Computed values

[r²SCAN+U] NiTiO3 in P1: average volume per atom = 10.1 Å^3/atom; vs measured: NiTiO3 (R-3): volume = 10.08 Å³/atom (diffraction)
[r2SCAN] Mo8FeW in P-1 (remark: not the ground state): lowest zone-center optical phonon frequency (negative if imaginary) = 139.1 cm⁻¹
[HSE06] w-BN in P63mc, N(B): double acceptor level (-1/-2) above Ev = 5.02 eV, double acceptor level (-1/-2) below Ec = 1.51 eV
[r2SCAN] CeCo12B6 in R-3m: resistivity–mean free path product along the worst axis = 24.6 ×10⁻¹⁶ Ω m², transport spin polarisation = 70 %
[PET-OMat-S (machine-learned potential)] Mg2OS in Pmmn, biaxially strained by +0.8% in the (001) plane: elastic strain energy = 1.097 meV per atom, average in-plane normal stress (+ tensile, − compressive) = 1.525 GPa
[r²SCAN+U] Cu2MnSbO4 in P-3m1: Vzz at the Cu nucleus = -8.63 ×10²¹ V/m², Cu quadrupolar asymmetry parameter ηQ = 0.00, modulus of the copper nuclear quadrupole coupling e²Qq/h = 45.9 MHz, max. NQR freq. (Cu) = 23.0 MHz, Vzz at the Mn nucleus = 4.18 ×10²¹ V/m², Mn quadrupolar asymmetry parameter ηQ = 0.00
[vdW-DF3-opt2] C14 ZrAl2 in P63/mmc: average volume per atom = 17.5 Å^3/atom
[r2SCAN] Rb2TeCl4I2 in I4/m: low-frequency dielectric constant = 7.3
[r²SCAN+U+rVV10] Ni6Mo2Sb2O17 in R32: ΔHf = -1.50 eV/atom
[r²SCAN+rVV10] Sr2Ca2Sb2O in I4/mmm, for T = 600 K: κph ∥ a = 2.6 W/mK, lattice thermal conductivity along [010] = 2.6 W/mK, κL along c = 1.0 W/mK
[r2SCAN] MgZn5Te6 in P3m1: lowest zone-center optical phonon frequency (negative if imaginary) = 24.12 cm⁻¹, average electronic part of the relative permittivity = 7.258, directionally averaged long-wavelength refractive index = 2.694
[MACE-MPA-0 (machine-learned potential)] Ag5SbO4Se in P4/nmm: modulus of rigidity (Hill average) = 9.22 GPa, E_VRH = 25.85 GPa, elastic tensor component C11 = 59.93 GPa, elastic tensor component C12 = 36.33 GPa, elastic tensor component C13 = 35.70 GPa, elastic tensor component C33 = 60.62 GPa
[r2SCAN] SrGd2Al2O7 in I4/mmm (remark: has imaginary modes): most imaginary phonon frequency = -57 cm⁻¹, high-frequency edge of the phonon DOS = 800 cm⁻¹, ωLO,max at Γ = 771 cm⁻¹
[r²SCAN with HSE06 band edges] titanite-type CaAlSiO4F, B(Si) (remark: further charges may be stable): spectral width of the emission at T = 300 K (e⁻ capture, initial q = 0) = 0.84 eV
[r²SCAN and r²SCAN+rVV10] BaLa2Te4 in Cmcm (remark: has imaginary modes): electronic contribution to the dielectric constant = 7.14, refractive index = 2.67, refractive index anisotropy (Δn) = 0.046, normal-incidence reflectance below the band gap = 0.207, electronic polarisability = 44.2 Å³ per formula unit, maximum polar-mode LO frequency ωLO = 176 cm⁻¹
[r²SCAN+D3(BJ)] V3GaO8 in Cm: average volume per atom = 11.1 Å^3/atom
[WC] FeCoAl2 in P4/mmm: ΔHf = -0.49 eV/atom
[HSE06] CsPbCuF6 in Imma: computed min. direct gap = 1.51 eV, computed band-gap energy (incl. SOC) = 1.50 eV
[r2SCAN] FeU2S5 in C2/c: magnetization M = 0.00 μB/atom
[r²SCAN+rVV10] HgZn2SbI3 in Pmm2: lowest hole effective mass in any crystal direction = 0.13 m0, largest principal effective mass of holes = 42.56 m0, hole density-of-states effective mass = 1.34 m0, energy separation between the highest and second-highest valence bands at the VBM k-point = 1.47 eV, minimum energy spacing between the highest and second-highest valence bands near the band edge = 0.81 eV, magnitude of the exchange splitting of the valence band edge = 0.00 eV
[r²SCAN+rVV10] BiPdTe in Pmn21: DOS(EF) (with SOC) = 0.53 per eV per atom
[HSE06] Ca2IrO3 in Immm: lowest zone-center optical phonon frequency (negative if imaginary) = 143.1 cm⁻¹
[r2SCAN] TaNbO5 in Pnma: position of the strongest Raman peak = 712 cm⁻¹, percentage share of the strongest Raman line in the spectrum's area = 15, Raman efficiency (strongest line) = 160 ×10⁻⁹ per cm per sr, Raman scattering efficiency dS/dΩ summed over all modes = 1100 ×10⁻⁹ per cm per sr, mean optical dielectric constant = 4.04
[r²SCAN+rVV10] Ca6LaTe8 in Fm-3m: average QTAIM charge of Ca = 1.47 e, average QTAIM charge of La = 1.70 e, average QTAIM charge of Te = -1.32 e